Computed values

Formula & Symmetry & System & Method & Result & experiment \\
\hline
TiSi2O6 & #15 & - & r²SCAN & volume 11.6 Å3/atom & - \\
MgRu2 & Fd-3m & - & DFT-LDA & average DOS within approximately ±0.2 eV of the Fermi level 1.683 states/eV per atom; max. atomic spin moment ms 0.003 μB & - \\
C14 TmMg2 & - & - & GGA-PBE & shear modulus of elasticity 25 GPa; Young's modulus E 62 GPa & - \\
Mn3NiSi4 & #146 & spin polarization neglected & r²SCAN & compression modulus 229 GPa & - \\
K2Cr3Mo3Se6 & P-6 & - & HSE & theoretical E_gap 1.03 eV & - \\
LiMn2O4 & Imma & - & r2SCAN+U+rVV10 & largest site-resolved magnetic moment 3.34 μB; magnetization 0.50 T; energy by which FM order is favored over the best competing order -9 meV per magnetic atom & - \\
InGa2P3 & #119 & - & PET-OMAD-S (machine-learned potential) & volume 21.8 Å3/atom & - \\
cristobalite-type boron phosphate & - & - & optB88-vdW & volume 10.4 Å3/atom & volume = 10.38 Å³/atom (diffraction) \\
Pd6AlSe2 & #107 & - & r²SCAN & ΔHf -0.45 eV/atom & - \\
Eu2AlTaO6 & #225 & - & r²SCAN & largest site-resolved magnetic moment 6.79 μB; magnetization 1.39 T; energy by which FM order is favored over the best competing order 4 meV per magnetic atom & - \\
LiCuS & #194 & - & r²SCAN & ε(0) 37.5 & - \\
HfTiSi4 & F222 & - & PET-OMat-S (machine-learned potential) & lowest zone-centre optic mode frequency (negative when imaginary) 152.4 cm⁻¹ & - \\